{"compound": "C6H10N3O11P2Tb", "space_group": "C2/c, #15", "method": "r2SCAN+rVV10", "remark": "4f levels left out", "formation energy relative to the convex hull [meV atom⁻¹]": 304, "calculated density [g/cc]": 2.55}
{"compound": "Ca2PbOsO6", "space_group": "R3, #146", "method": "r²SCAN", "magnetic moment per atom [μB/atom]": 0.20}
{"compound": "MgAlIn2", "space_group": "I-4m2, #119", "system": "+3% (001) biaxial strain, out-of-plane dimension fixed", "method": "TM", "near-Fermi-level density of states (DOS, window half-width ≈ 0.2 eV) [states/eV per atom]": 0.416, "mean Fermi speed [10⁵ m/s]": 12.04, "avg. in-plane stress (+ = tension) [GPa]": 3.168}
{"compound": "Al2CrO6", "space_group": "P42/mnm, #136", "system": "NSP calculation", "method": "r²SCAN", "atomic volume [Å3/atom]": 9.0}
{"compound": "ordered LiGaSe1.5Te0.5", "space_group": "C2, #5", "method": "mBEEF", "computed min. direct gap [eV]": 2.608}
{"compound": "CoGeAs", "space_group": "P21/c", "method": "HSE06", "computed band-gap energy [eV]": 0.00}
{"compound": "GaCrMoO6", "space_group": "P42nm, #102", "method": "r2SCAN+U", "density of states effective mass for electrons [mₑ]": 5.4, "effective density of states for electrons at T = 300 K [per cm³]": 3.1e+20, "gap to the next-higher conduction band in the same spin channel [eV]": 0.01, "hole mass [mₑ]": 5.6, "hole density-of-states effective mass [mₑ]": 10, "effective density of states for holes at T = 300 K [per cm³]": 8.5e+20}
{"compound": "Pa3PuN7", "space_group": "Cmcm", "method": "r²SCAN", "magnitude of the Pu spin magnetic moment with spin-orbit coupling [Bohr magnetons]": 1.97}
{"compound": "wurtzite InAs", "space_group": "P63mc", "system": "+1.6% biaxial strain in the (10-10) plane, other dimensions held", "method": "GFN1-xTB (tight binding)", "strain energy [meV atom⁻¹]": 5.150, "avg. in-plane stress (+ = tension) [GPa]": 1.780}
{"compound": "La2MgRu2", "space_group": "C2/c, #15", "method": "r²SCAN", "DOS at the Fermi level [per eV per atom]": 0.25}
{"compound": "Pd3Cu2Sn", "space_group": "Cmmm, #65", "method": "r²SCAN", "number of electrons in occupied 4d states per Pd atom": 9.4, "DOS-weighted average of E − E_F over occupied Pd 4d states [eV]": -3.31, "number of electrons in occupied 3d states per Cu atom": 9.8, "DOS-weighted average of E − E_F over occupied Cu 3d states [eV]": -2.39, "number of electrons in occupied 5s states per Sn atom": 1.3, "DOS-weighted average of E − E_F over occupied Sn 5s states [eV]": -8.53}
{"compound": "VPt2Sb3", "space_group": "P63/mmc, #194", "method": "r2SCAN+rVV10", "maximum magnetic moment on an individual atom [Bohr magnetons]": 2.31, "μ_0M_s [T]": 0.00, "absolute spin polarisation at the Fermi level [%]": 0.00, "magnetic energy difference ΔE = E_other − E_FM (lowest-energy other order) [meV per magnetic atom]": -14}
{"compound": "Na2MgNpSe4", "space_group": "P2/m, #10", "method": "r²SCAN", "magnesium electric field gradient (V_zz) [×10²¹ V/m²]": -0.22, "(V_xx − V_yy)/V_zz at the Mg site": 0.86, "magnitude of e²qQ/h at the Mg site [MHz]": 1.07, "Mg NQR frequency ν_NQR (highest line) [MHz]": 0.289}
{"compound": "NiRuPt4", "space_group": "P3m1, #156", "method": "r²SCAN", "atomic volume [Å3/atom]": 14.4}
{"compound": "Nb4Rh", "space_group": "R-3m", "method": "HSE06", "near-Fermi-level density of states (DOS, window half-width ≈ 0.2 eV) [states/eV per atom]": 0.595}
{"compound": "Y2Au3Zn4Al", "space_group": "P-4m2", "method": "r²SCAN", "number of electrons in occupied 4d states per Y atom": 2.3, "DOS-weighted average of E − E_F over occupied Y 4d states [eV]": -2.42, "number of electrons in occupied 5d states per Au atom": 9.7, "DOS-weighted average of E − E_F over occupied Au 5d states [eV]": -5.21, "number of electrons in occupied 3d states per Zn atom": 10, "DOS-weighted average of E − E_F over occupied Zn 3d states [eV]": -7.59}
{"compound": "Li2PtGe2", "space_group": "R-3m, #166", "method": "PBEsol", "shear modulus μ [GPa]": 34, "Young's modulus [GPa]": 91}
{"compound": "Fe5B12N12Se2S3", "space_group": "P1, #1", "method": "r²SCAN", "calculated density [g/cc]": 3.09, "cohesive energy [eV atom⁻¹]": 6.07}
{"compound": "Tl2MnSnTe4", "space_group": "I-42m", "method": "r2SCAN+rVV10", "B_0 [GPa]": 27}
{"compound": "C14H16N4O3", "space_group": "P-1, #2", "method": "r2SCAN+rVV10", "computed band-gap energy [eV]": 2.52}
{"compound": "NaAgCl3", "space_group": "R-3c, #167", "method": "r²SCAN", "average interband contribution to Im(ε) in the 800–2500 nm range": 4.0}
{"compound": "cubic yttrium sesquioxide", "space_group": "Ia-3, #206", "system": "Mn interstitial defect", "method": "r2SCAN with HSE06 band edges", "free-to-bound emission linewidth at 300 K (electron capture in charge state +3) [eV]": 0.84}
{"compound": "KInH2F4", "space_group": "I422, #97", "method": "HSE06+BSE", "lowest direct exciton binding energy [eV]": 1.067, "energy of the first bright exciton [eV]": 4.071, "refractive index n at 589 nm with electron-hole interaction": 1.877}
{"compound": "Zr3Mn4Si4", "space_group": "Immm, #71", "method": "r²SCAN", "maximum magnetic moment on an individual atom [Bohr magnetons]": 2.97, "μ_0M_s [T]": 0.00, "absolute spin polarisation at the Fermi level [%]": 0.00, "magnetic energy difference ΔE = E_other − E_FM (lowest-energy other order) [meV per magnetic atom]": -67}
{"compound": "LaIr3Ga2", "space_group": "P6/mmm", "method": "r²SCAN", "DOS at the Fermi level [per eV per atom]": 0.56}
{"compound": "C10H21NO7", "space_group": "P21", "method": "r2SCAN+rVV10", "number of electrons in occupied 2p states per C atom": 2.7, "mean energy of the filled carbon 2p states measured from the valence band edge [eV]": -4.96, "number of electrons in occupied 1s states per H atom": 0.6, "mean energy of the filled hydrogen 1s states measured from the valence band edge [eV]": -5.24, "number of electrons in occupied 2p states per O atom": 4.7, "mean energy of the filled oxygen 2p states measured from the valence band edge [eV]": -3.51}
{"compound": "TiTaO4", "space_group": "P2/c, #13", "system": "(001) face, d_slab = 5.0 Å", "method": "PBEsol+U", "magnetic moment per atom [μB/atom]": 0.17}
{"compound": "Zr2ON2", "space_group": "P1", "system": "N on O's site, site 1a at 0.29 0.3 0.82", "method": "r2SCAN with HSE06 band edges", "remark": "further charges may be stable", "(0/-1) acceptor level above the valence band [eV]": 0.03, "(0/-1) acceptor level below the conduction band [eV]": 2.62}
{"compound": "SrAg2SiSeS3", "space_group": "P1", "method": "r²SCAN", "energy spacing of the two uppermost valence bands [eV]": 1.61}
{"compound": "zincblende indium monophosphide", "method": "r2SCAN+rVV10", "number of electrons in occupied 5s states per In atom": 1.0, "mean energy of the filled indium 5s states measured from the valence band edge [eV]": -6.04, "number of electrons in occupied 5p states per In atom": 1.7, "number of electrons in occupied 3p states per P atom": 3.9, "mean energy of the filled phosphorus 3p states measured from the valence band edge [eV]": -2.57}
{"compound": "K3TaTeSe3", "space_group": "R3m, #160", "method": "r2SCAN+rVV10", "atomic volume [Å3/atom]": 33.1}
{"compound": "MAB phase manganese aluminium boride", "space_group": "Cmmm, #65", "system": "double counting: fixed, bands: r2scan, kelvin: 600, wavelength: 5000", "method": "r2SCAN+DMFT at 600 K with a fixed double counting", "paramagnetic gap from the DMFT optics calculation [eV]": 0.0, "5000 nm optical reflectivity within DMFT [%]": 77, "optical absorption coefficient α at λ = 5000 nm (DMFT) [per μm]": 18.1, "DMFT optical conductivity integrated up to 0.5 eV, normalized to the band-structure value [%]": 88, "share of incident solar energy absorbed by a flat surface in DMFT [%]": 50.8, "visible light transmittance of a 10 nm metal film (DMFT) [%]": 33, "measured": "Mn2AlB2 (Cmmm): band gap 0 eV (metallic, no gap)"}